GeSiC2 in P-4m2, +2% biaxial strain in the (001) plane / PBEsol on HSE06 bands + SOC (remark: doubtful) / electron mobility at 300 K (in the strained plane, on average) 748.8 cm²/(V s) / hole mobility at 300 K (mean over directions) 202.1 cm²/(V s) / hole mobility at 300 K (in the strained plane, on average) 201.6 cm²/(V s) / hole mobility at 300 K (normal to the strained plane) 203.1 cm²/(V s)
monoclinic Na2CdO2 in P21/c, No. 14 / r2SCAN / electron mass (at 21° from [101]) 0.29 m_e / electron mass (along b) 0.39 m_e / electron mass (along [10−1]) 0.40 m_e
Hf2SnSSe5 in Cm, +3% uniaxial strain along [010] / PET-OMat-S+D3(BJ) (machine-learned potential) / lowest optical phonon at the zone centre (negative if imaginary) 43.39 cm⁻¹
1L-PtSe2/1L-MoTeS / r2SCAN+rVV10 / binding energy 16.4 meV/Å² / spacing 3.34 Å / interface dipole -0.0693 eV
tetragonal Ti2MnRh in P4/mmm, No. 123 / r2SCAN / absorption of a small sphere in water (400 to 700 nm) 8.4 μm²/μm³ / absorption of a small sphere in water (700 to 1350 nm) 3.6 μm²/μm³
C5H6O2S3Se in P21/c / r2SCAN+rVV10 / electrons per atom (filled shells, Se 4p) 4.2 / band centre from the valence band top (filled shells, Se 4p) -1.39 eV / electrons per atom (filled shells, S 3p) 3.0 / band centre from the valence band top (filled shells, S 3p) -4.36 eV
trigonal ZrP2O6F2 in P-3m1, No. 164, two-dimensional crystal, 2 layers / r2SCAN+D3(BJ)-ATM / surface electron affinity 3.4 eV
orthorhombic CdGaSbSe in Pca21, No. 29 / r2SCAN+rVV10 / volume 28 Å³ per atom
rhombohedral CsPt2S3 in R-3m, No. 166 / r2SCAN+rVV10 shifted to the HSE06 gap / computed onset above band gap 0.04 eV / onset of direct absorption at 10 per μm 2.54 eV / direct absorption at 589 nm 0.00 per μm / efficiency of an ideal solar cell 0.5 μm thick by direct absorption 17.5 %
rhombohedral Bi3InTe6 in R3m, No. 160, (10-17)-oriented surface / r2SCAN+rVV10 (remark: may be polar) / surface energy 0.5 J/m²
monoclinic Rb2NbCl4F2 in C2/m, No. 12 / r2SCAN+rVV10 / field gradient Vzz (Rb) -0.47 ×10²¹ V/m² / field gradient's asymmetry (Rb) 0.51 / quadrupole coupling size (Rb) 1.52 MHz / highest NQR line (Rb) 0.790 MHz / field gradient Vzz (Nb) -2.51 ×10²¹ V/m² / field gradient's asymmetry (Nb) 0.15
amorphous Ga17.4Si10.2W6.5O65.9 / r2SCAN+rVV10 (remark: a learned potential made the glass) / electronic dielectric constant 2.87 / static dielectric constant 7.70
trigonal MgYNi2Si2 in P-3m1, No. 164 / MACE-MPA-0 (machine-learned potential) / shear modulus (Hill average) 62.94 GPa / Young's modulus (Hill average) 157.1 GPa / elastic constant C11 223.6 GPa / elastic constant C12 72.80 GPa / elastic constant C13 46.97 GPa / elastic constant C33 168.3 GPa
tetragonal CuGa2AsTe2 in I-4m2, No. 119, temperature: 300 / HSE06 / lattice thermal conductivity along c at 300 K by the Boltzmann equation in HSE06 7.62 W/(m K)
triclinic Si16BC14N in P1, No. 1 / HSE06 (remark: or more) / hole mass in HSE06, in the heaviest direction 50 mₑ
rhombohedral Bi2Te3 in R-3m, at 3 GPa / r2SCAN+D3(BJ) / volume 32 Å³ per atom; vs expt.: Bi2Te3 (R-3m) at ambient pressure: volume 33.95 Å³/atom (diffraction)